HSE06 run on C13H13N3OS (P21) finished: calculated electronic band gap = 3.0 eV
PBEsol run on CsLaSTe (#160) finished: calculated electronic band gap = 1.5 eV
r2SCAN+U run on CoPtF6 (#148) finished: calculated electronic band gap = 2.5 eV
HSE06 run on SrHfGe2O7 (C2) finished: calculated electronic band gap = 5.7 eV
PBEsol run on NiIr2Cu3 (#47) finished: calculated electronic band gap = 0.0 eV
HSE06 run on Sc2AuZnSi2 (#187), in the La2AuZnSi2 lattice finished: calculated electronic band gap = 0.0 eV
HSE03 run on Zr2HfSn2Se10 (P3m1) finished: calculated electronic band gap = 0.9 eV
r2SCAN run on Rb2NaCmF6 (#87) finished: calculated electronic band gap = 4.4 eV
PBEsol run on Ga2AlN3 (#119) finished: calculated electronic band gap = 2.4 eV; vs measured: Ga2AlN3 (alloy, P63mc): band gap = 4.09 eV (film, photoluminescence peak)
PBEsol0 run on hexagonal Y2O3 (#164) finished: calculated electronic band gap = 6.4 eV; vs measured: Y2O3 (Ia-3): band gap = 5.6 eV (approximate value)
r2SCAN run on CdIn2SnAs4 (#121) finished: calculated electronic band gap = 0.0 eV
r2SCAN+U run on RbKFeO3 (#2) finished: calculated electronic band gap = 1.3 eV
PBEsol run on HfZr2Li3 (#139) finished: calculated electronic band gap = 0.0 eV
HSE06 run on LiLa4RhO8 (#65) finished: calculated electronic band gap = 1.8 eV
HSE06 run on C10H12ClNO2 (#2) finished: calculated electronic band gap = 4.2 eV
N12-SX run on BaBiAsB2O7 (#146) finished: calculated electronic band gap = 4.7 eV
HSE06 run on Chevrel-phase ThMo6S8 finished: calculated electronic band gap = 1.4 eV
rVV10 run on KLaTe2 (#166) finished: calculated electronic band gap = 1.5 eV
HSE06 run on Mg5SnS4Te2 (#156) finished: calculated electronic band gap = 1.6 eV
HSE06 run on Li2Fe3SbO8 (#186) finished: calculated electronic band gap = 3.0 eV
HSE06 run on SnS (#36), (001) biaxial strain, ε = -1.5% finished: calculated electronic band gap = 1.5 eV; vs measured: unstrained SnS (herzenbergite, Pnma): band gap = 1.1 eV (indirect)
HSE06 run on Al2GeTe (#122) finished: calculated electronic band gap = 1.6 eV
r2SCAN+SOC run on Hf2CuAl (#38) finished: calculated electronic band gap = 0.0 eV
GW (G₀W₀@r2SCAN) run on Ag3AsSe3 (#161) finished: calculated electronic band gap = 1.6 eV